{"formula": "monoclinic ordered Rb0.2K0.8H", "sg": "#12", "xc": "r²SCAN+SOC", "valence-band spin-splitting energy [meV]": 0.00, "valence-band spin-splitting coefficient α [eV Å]": 0.00, "conduction-band spin splitting Δc [meV]": 0.00, "spin-splitting strength α in the conduction band [eV Å]": 0.00}
{"formula": "monoclinic CaCu2GaF8", "sg": "#12", "case": "(110)-oriented surface, outermost layer Cu, subsurface F", "xc": "r²SCAN", "electron work function [eV]": 5.22}
{"formula": "tetragonal LiCu2AsSe4", "sg": "#121", "xc": "r²SCAN", "DOS effective mass md* of the conduction band [m_e]": 0.22, "CB effective density of states at 300 K [cm⁻³]": 2.7e+18, "gap to the next-higher conduction band [eV]": 1.42, "effective mass of holes [m_e]": 0.65, "valence band DOS mass [m_e]": 1.4, "valence band effective density of states Nv at 300 K [cm⁻³]": 4.2e+19}
{"formula": "triclinic Na3LiH4Te4", "sg": "#1", "xc": "DFT-LDA", "remark": "doubtful", "reciprocal of the direction-averaged inverse hole effective mass [m_e]": 0.838}
{"formula": "tetragonal ThFeCH", "sg": "#131", "case": "j: 0.41, double counting: fixed, bands: r2scan, kelvin: 600", "xc": "r²SCAN+DMFT at 600 K with J = 0.41 eV and a fixed double counting", "relative DMFT spectral weight of the magnetic ions at the poorer gap edge (taken as 0 for no gap or a gap set by a wide band) [%]": 0.00}
{"formula": "triclinic LiRu2(P2O7)2", "sg": "#2", "xc": "r²SCAN", "Vzz(Li) [×10²¹ V/m²]": -0.27, "η of the EFG at Li": 0.29, "abs(CQ) for Li [MHz]": 0.258, "Li NQR frequency ν_NQR (highest line) [MHz]": 0.131}
{"formula": "triclinic Pt2Ga13", "sg": "#2", "xc": "r²SCAN", "n(Pt 5d) per atom summed over filled states": 8.9, "DOS-weighted average of E − EF over occupied Pt 5d states [eV]": -4.43, "n(Ga 4s) per atom summed over filled states": 1.1, "DOS-weighted average of E − EF over occupied Ga 4s states [eV]": -6.06, "n(Ga 4p) per atom summed over filled states": 1.9, "DOS-weighted average of E − EF over occupied Ga 4p states [eV]": -4.07}
{"formula": "orthorhombic YNbON2", "sg": "#26", "xc": "HSE", "computed minimum vertical gap between the valence and conduction bands [eV]": 3.30, "computed band gap with SOC [eV]": 3.20}
{"formula": "In2GaAlO6", "sg": "P1", "case": "neutral O interstitial, 30-atom cell, from the pure elements", "xc": "GGA-PBEsol", "remark": "doubtful: it relaxed to a cell whose proportions differ from the given one's by over 8%", "formation energy E_f [eV]": 1.25}
{"formula": "rhombohedral In3GaAl3P7", "sg": "#160", "case": "+2% isotropic strain within the (0001) plane", "xc": "SCAN", "effective mass of electrons [m_e]": 0.16}
{"formula": "orthorhombic titanium", "sg": "#63", "xc": "r²SCAN", "volume [Å3/atom]": 17.2, "expt.": "Ti (P63/mmc): volume 17.66 Å³/atom (diffraction)"}
{"formula": "tetragonal HfSnSb", "sg": "#129", "xc": "r²SCAN", "n(Hf 5d) per atom summed over filled states": 3.2, "DOS-weighted average of E − EF over occupied Hf 5d states [eV]": -2.10, "n(Sn 5s) per atom summed over filled states": 1.3, "DOS-weighted average of E − EF over occupied Sn 5s states [eV]": -7.73, "n(Sn 5p) per atom summed over filled states": 2.7, "n(Sb 5s) per atom summed over filled states": 1.6}